When BeTeCl2 (I-4m2, no. 119) is calculated with r2SCAN+rVV10, the cell volume per atom is 22.8 Å³/atom.
We ran LDA on zinc chromite (I4_1/amd, no. 141) (+2.25% biaxial strain parallel to (001), zero out-of-plane strain) and found that its hole effective mass mh* harmonically averaged over directions is 2.364 mₑ and its highest spin magnetic moment among all atomic sites is 2.605 μ_B.
When Li3Be2Cr2F13 (P312) is calculated with the learned potential PET-OMATPES, at its own relaxed structure and not DFT's, the V0 (MLIP-relaxed structure) is 11.66 Å³/atom, the formation energy from a machine learning potential at its own optimized geometries is -3.220 eV/atom and the MLIP energy above competing phases (MLIP-relaxed structures) is 64 meV per atom.
When the (11-20) surface of NiCoSi4 (R-3m, no. 166) (thickness t = 3.8 Å) is calculated with PBE, the surface formation energy is 1.46 J/m2.
We ran r2SCAN on La2EuS4 (I-42d) and found that its density is 5.52 g/cm^3, its formation energy with respect to competing phases is -15 meV per atom and its cohesive energy is 5.64 eV/atom.
We ran r2SCAN+rVV10 on Ti2O3(C4O4) (Cmmm, no. 65) and found that its lowest optical phonon frequency is 95 cm^-1, its frequency of the highest optical mode at the Γ point (LO–TO splitting included) is 1816 cm^-1, its total width of the hyperbolic bands is 683 cm^-1 and its lowest polar phonon frequency is 95 cm^-1.
When MnFeAs (Pnma, no. 62) is calculated with r2SCAN, the maximum local moment m_max is 3.79 μ_B, the μ_0M_s is 0.00 T, the absolute spin polarisation at the Fermi level is 0.0 % and the energy advantage of parallel spin alignment over the best alternative arrangement is -19 meV per magnetic atom. In experiments on MnFeAs (tetragonal, P4/nmm), the ordered moment is 3.6 μB (for Mn, 290 K).
We ran PBEsol on Zr2Ag (I4/mmm, no. 139) (+1.5% biaxial strain parallel to (001), zero out-of-plane strain) (remark: without LO-TO splitting) and found that its maximum zone-center phonon frequency (no LO-TO splitting) is 196 cm^-1.
When a sheet of W2CrMoO12 (Cm, no. 8) (1L) is calculated with rVV10, the energy of cleavage is 0.44 J/m2.
We ran r2SCAN on Cs4Pb3F10 (Pc, no. 7) and found that its density is 5.66 g/cm^3, its formation energy with respect to competing phases is 3 meV per atom and its cohesive energy is 3.90 eV/atom.
We ran r2SCAN on Li5Pt3Sb3 (I-4m2, no. 119) and found that its cell volume per atom is 16.7 Å³/atom.
We ran GFN1-xTB (tight binding) on NbW2MoS8 (P3m1) and found that its density of states within about 0.4 eV of the Fermi energy is 0.252 states/eV per atom, its Hill-averaged shear modulus GH is 21.90 GPa, its Young's modulus (Voigt–Reuss–Hill average) is 58.39 GPa, its second-order elastic constant C11 is 167.0 GPa, its second-order elastic constant C12 is 39.91 GPa and its second-order elastic constant C13 is 13.92 GPa.
When MoO2Cl2·H2O (Pmn2_1, no. 31) is calculated with r2SCAN+rVV10, the lowest optical phonon frequency is 59 cm^-1 and the frequency of the highest optical mode at the Γ point (LO–TO splitting included) is 3734 cm^-1.
We ran r2SCAN on Ti2CoAl3 (P4/mmm, no. 123) and found that its cell volume per atom is 14.5 Å³/atom.
When magnesium silicide (Fm-3m, no. 225) (uniaxially strained by -1.5% along [110]) is calculated with PBEsol, the Hill-averaged shear modulus GH is 45.07 GPa, the Young's modulus (Voigt–Reuss–Hill average) is 107.6 GPa, the strain energy Es is 1.814 meV per atom, the applied uniaxial stress (σ > 0 for tension) is -1.684 GPa, the Poisson's ratio (Voigt–Reuss–Hill average) is 0.194 and the longitudinal sound velocity vl (polycrystalline) is 7.632 km/s. In the lab, unstrained Mg2Si (Fm-3m) shows a shear modulus of 47.6 GPa (single crystal, isotropic average of measured single-crystal elastic constants) and a Poisson's ratio of 0.18. In the lab, unstrained Mg2Si (antifluorite, Fm-3m) shows a Young's modulus of 120 GPa.
We ran r2SCAN on TbBS3 (Pna2_1, no. 33) and found that its density is 4.58 g/cm^3 and its formation energy with respect to competing phases is 11 meV per atom.
We ran r2SCAN on marcasite-type ruthenium diantimonide (Pnnm, no. 58) and found that its isochoric thermal pressure coefficient γV at 300 K from r²SCAN is 2.66 MPa/K and its abs(mean αL) (r2SCAN, 300 K) is 7.3 10⁻⁶/K.
We ran r2SCAN+rVV10 on TlLu2CuTe4 (R3m) and found that its density is 7.84 g/cm^3, its formation energy with respect to competing phases is 25 meV per atom and its cohesive energy is 4.26 eV/atom.
When zinc selenide is calculated with PBE0@PBE, the theoretical band gap is 3.09 eV. Experiment gives it a band gap of 2.58 eV (298 K, direct).
We ran r2SCAN on CaB8O7N4 (P1, no. 1) and found that its cell volume per atom is 10.0 Å³/atom.
When LiSiON (P4_2/m, no. 84) is calculated with r2SCAN, the cell volume per atom is 10.2 Å³/atom.
We ran r2SCAN on LuAg2ScO4 (P2/m, no. 10) and found that its cell volume per atom is 14.7 Å³/atom.
We ran r2SCAN+rVV10 on CsScF3 (P63/mmc) and found that its smallest principal plasma frequency ħω_p is 0.81 eV, its total solar absorptance of a smooth, flat surface is 70 %, its −ε1/ε2 at 633 nm is 0.00 and its reflectance at 633 nm is 31 %.
We ran r2SCAN on AuTh2N2 (I4/mmm) and found that its current spin polarization P (majority minus minority) is 0.0 %.
When Nb4C2SCl2 (R3m, no. 160) is calculated with r2SCAN+rVV10, the magnetic moment is 0.00 μB per atom.
We ran r2SCAN on KAgPdBr6 (R3) and found that its magnetic moment is 0.00 μB per atom.
We ran r2SCAN on BaMgSi (P4/nmm, no. 129) and found that its cell volume per atom is 28.3 Å³/atom. In the lab, it shows a volume of 27.88 Å³/atom (diffraction).
We ran r2SCAN on Cs2AgPtCl5 (P4/mmm, no. 123) and found that its cell volume per atom is 30.1 Å³/atom.
When CuCrAsBr (R3m, no. 160) is calculated with RPBE, the highest spin magnetic moment among all atomic sites is 3.135 μ_B.
We ran HSE06@PBE on half-Heusler lithium zinc arsenide ((001) biaxial strain, ε = -3%) and found that its theoretical band gap is 1.40 eV. In the lab, unstrained LiZnAs (F-43m) shows a band gap of 1.51 eV (300 K, optical absorption edge).
When CaZn2N2 (P-3m1) is calculated with LDA, the hole effective mass mh* harmonically averaged over directions is 0.330 mₑ.
We ran r2SCAN on Mg2CuIn2 (I4/mmm, no. 139) and found that its magnetic moment is 0.00 μB per atom.